First-principles data

r2SCAN+U+rVV10 gives Rb2WCl4F2 (C2/m) a nearest neighbours (W–F) of 1.94 Å, a nearest neighbours (W–Cl) of 2.41 Å and a nearest neighbours (Rb–F) of 2.84 Å.

r2SCAN+rVV10 gives intermetallic In6GaBi4 (P-6m2) a states at Fermi level with spin-orbit coupling of 0.39 per eV per atom.

vdW-DF2 gives a sheet of Pt3NiO8 (R-3m) (2 layers) a surface ionization energy of 7.62 eV.

r2SCAN+rVV10 gives C2H4Cl2HgN4 (P21/c) an energy above hull of 272 meV/atom, a cohesive energy of 3.82 eV/atom, a density of 3.37 g/cm³ and a formation energy with spin-orbit coupling of -0.177 eV/atom.

DFT (r2SCAN) predicts that wurtzite-derived Zn3MoN4 (calculated at 600 K) has a lattice thermal conductivity (a) of 14 W/(m K), a lattice thermal conductivity (b) of 13 W/(m K) and a lattice thermal conductivity (c) of 16 W/(m K).

DFT (r2SCAN) predicts that fluorite-type SrCl2 (Fm-3m) has a calculated band gap of 5.94 eV. As measured, it has a band gap of 7.5 eV (Cl K and L2).

hybrid DFT (HSE06) predicts that PbHF3 (P2_1/m) has a calculated band gap of 5.85 eV.

DFT (r2SCAN) gives the lanthanum iron germanide LaFe3Ge2 (P6_3/mmc) a volume of 17.3 Å³ per atom.